First-principles data

## HgZn2S3 in Fdd2, orthorhombic, electron self-trapping
r²SCAN results
remark: no self-trapped carrier was found
energy gain of the trapped state over the delocalized state: 0.00 eV

## SrLaMnTaO6 in Pc, monoclinic
r2SCAN+U results
F_vib(50 K): 56 meV per atom
F_vib(100 K): 53 meV per atom
F_vib(200 K): 42 meV per atom
F_vib(298 K): 22 meV per atom
F_vib(600 K): -78 meV per atom
F_vib(1000 K): -268 meV per atom

## NpAl4 in Imma, orthorhombic
r²SCAN results
number of 6d electrons per neptunium atom in filled states: 3.1
E_F-referenced center of mass of the occupied Np 6d partial DOS: -2.59 eV
number of 5f electrons per neptunium atom in filled states: 4.0
E_F-referenced center of mass of the occupied Np 5f partial DOS: -1.05 eV
number of 3p electrons per aluminum atom in filled states: 1.9
E_F-referenced center of mass of the occupied Al 3p partial DOS: -3.31 eV

## LiBaUN3 in P21/m, monoclinic
r²SCAN results
main component V_zz of the EFG tensor at Li: -0.099 ×10²¹ V/m²
EFG asymmetry parameter η at the Li site: 0.90
Li quadrupolar coupling constant C_Q (absolute value): 0.095 MHz
frequency of the uppermost Li NQR line: 0.054 MHz
main component V_zz of the EFG tensor at Ba: -16.3 ×10²¹ V/m²
EFG asymmetry parameter η at the Ba site: 0.20

## Ni14PdPt in Amm2
r²SCAN results
bulk resistivity times mean free path along the axis where the product is largest: 10.9 ×10⁻¹⁶ Ω m²
transport spin polarization: 41 %

## PdS2 in C2/c, monoclinic, temperature: 600, carriers: electrons, doping: 19
r²SCAN results
ratio of POP to total scattering rate for electrons in the pristine crystal at T = 600 K: 82 %
polar optical phonon scattering rate of electrons in the pure crystal at 600 K: 10.2 per ps
deformation potential constant E_1 for electrons: 1.8 eV
high-frequency dielectric constant ε_∞ used in the AMSET calculation: 17.5

## TiAgZn in P-6m2, hexagonal, fixed HfAgZn cell
r²SCAN results
mean NN distance: 2.722 Å
average Ti-site bond length (14 nearest neighbors): 2.990 Å

## BaHgS2 in R-3m, rhombohedral
r²SCAN results
remark: without LO-TO splitting
highest optical phonon frequency at Γ: 370 cm⁻¹

## NbCoAu in I4mm, tetragonal
r²SCAN results
d_NN(Nb–Co): 2.62 Å
d_NN(Nb–Au): 2.72 Å

## ScRuGa in P-62m, 99Ru Mössbauer spectrum
r²SCAN results
average Mössbauer isomer shift (IS) referenced to ruthenium metal: -0.15 mm/s

## K5U2O4F9 in C2/c, monoclinic
r²SCAN results
elastic constant C44: 17.9 GPa
elastic constant C55: 17.3 GPa
elastic constant C66: 17.1 GPa
elastic constant C15: 4.6 GPa
elastic constant C25: 1.0 GPa
elastic constant C35: -1.1 GPa

## cubic KNbO3
vdW-DF-cx results
formation energy per atom: -2.66 eV atom⁻¹
lab value: KNbO3 (orthorhombic perovskite, Amm2): formation enthalpy = -1336 kJ/mol (powder, 298 K, oxide melt solution calorimetry with thermochemical cycle)

## BaCaGe in Pnma, orthorhombic
r²SCAN results
shear modulus G: 20 GPa
E: 49 GPa

## La2Si2O7 in C2/m, monoclinic
MACE-MPA-0+D3(BJ) (machine-learned potential) results
lowest zone-centre optic mode frequency (negative when imaginary): 47.90 cm⁻¹

## Eu2YbTaO6 in C2/m
r²SCAN results
abs(m_spin) on Eu (SOC): 6.55 Bohr magnetons
abs(m_spin) on Yb (SOC): 0.50 Bohr magnetons
net μ_spin (SOC): 13.05 μB per formula unit

## Ho2V2C3 in C2/m, (10-1) surface
r²SCAN results
work function φ: 4.04 eV

## KMo3Se3 in P63/m, hexagonal
r²SCAN results
Mo quadrupolar coupling constant C_Q (absolute value): 3.47 MHz
frequency of the uppermost Mo NQR line: 0.962 MHz
main component V_zz of the EFG tensor at Se: -9.16 ×10²¹ V/m²
EFG asymmetry parameter η at the Se site: 0.61

## LiGe2O2(AsO4) in C2/c, monoclinic
r2SCAN shifted to the HSE06 gap results
direct-transition absorption onset at α = 1 × 10⁴ cm⁻¹: 4.88 eV
computed excess of the optical onset over the energy gap: 0.21 eV
direct-transition absorption onset at α = 10 × 10⁴ cm⁻¹: 5.14 eV
direct contribution to the absorption coefficient at 589 nm: 0.00 per μm
ideal solar cell efficiency η (thickness L = 0.5 μm, direct absorption): 0.0 %

## NbWPtCu in Pmm2, orthorhombic, at 8 gigapascals
HSE results
near-Fermi-level density of states (DOS, window half-width ≈ 0.2 eV): 0.502 states/eV per atom
average band velocity magnitude at E_F: 5.207 10⁵ m/s

## α-Ga2O3 (0001)–W interface
r²SCAN results
interfacial energy: 1.88 J/m^2

## Dy2O2S in P-3m1, holes
HSE results
Seebeck coefficient S at T = 300 K and doping concentration 1e+18 cm⁻³: 615 μV/K
Seebeck coefficient S at T = 300 K and doping concentration 1e+19 cm⁻³: 417 μV/K
Seebeck coefficient S at T = 300 K and doping concentration 1e+20 cm⁻³: 223 μV/K
Seebeck coefficient S at T = 300 K and doping concentration 1e+21 cm⁻³: 59 μV/K

## La4Si2O7S3 in I41/amd, tetragonal, sulfur antisite on the silicon site (S_Si), defect formation energy minimized over growth conditions
r2SCAN with HSE06 band edges results
remark: further charges may be stable
formation energy (E_F = E_g/2): 2.70 eV

## Sr2YPtO6 in P21/c, monoclinic
r²SCAN results
Sr root mean square displacement (1D RMSD) at 0 K: 0.043 Å
Y root mean square displacement (1D RMSD) at 0 K: 0.034 Å
Pt root mean square displacement (1D RMSD) at 0 K: 0.025 Å
O root mean square displacement (1D RMSD) at 0 K: 0.060 Å

## Ba2Pd6ZnSn in C2/m, monoclinic
r²SCAN results
bulk resistivity times mean free path along the axis where the product is largest: 40.5 ×10⁻¹⁶ Ω m²

## β-Ga2O3, -3% isotropic strain within the (001) plane
r²SCAN results
remark: without LO-TO splitting
highest optical phonon frequency at Γ: 775 cm⁻¹
lab value: Ga2O3 (C2/m): highest zone-centre phonon = 767 cm⁻¹ (at room temperature, by Raman scattering, on a single crystal)

## (112) V2MoSi surface in P42/mmc, tetragonal
r²SCAN results
specific surface energy: 2.76 J/m^2

## K4Ag3AuZr2S8 in C2, monoclinic
GGA-PBEsol results
alloy formation enthalpy from the C222 parent compounds K2Ag2ZrS4 and K2Au2ZrS4: 0.350 meV per atom

## tetragonal ADA (NH6AsO4)
r²SCAN results
E above hull: 34 meV per atom
atomisation energy per atom: 3.68 eV atom⁻¹
density ρ: 2.36 g/cc
lab value: density = 2.311 g/cm³ (298 K)

## V4C2SnPb in P-6m2, hexagonal
GGA-PBEsol results
lowest zone-centre optic mode frequency (negative when imaginary): 56.89 cm⁻¹

## LaMgCu10 in Pmmm, orthorhombic
r²SCAN results
La 5d PDOS at E_F (states/eV/La atom): 1.00
La 4f PDOS at E_F (states/eV/La atom): 0.093
Cu 3d PDOS at E_F (states/eV/Cu atom): 0.10

## NbIr (101)/Ta3N5 (110) interface
r2SCAN+rVV10 results
remark: this method failed a lab check: work of separation
work per unit area to separate the interface into two free surfaces: 2.98 J/m^2

## Lu3CuO6 in P-1, triclinic
r²SCAN results
elastic constant C11: 261 GPa
elastic constant C12: 106 GPa
elastic constant C13: 128 GPa
elastic constant C22: 376 GPa
elastic constant C23: 96.2 GPa
elastic constant C33: 241 GPa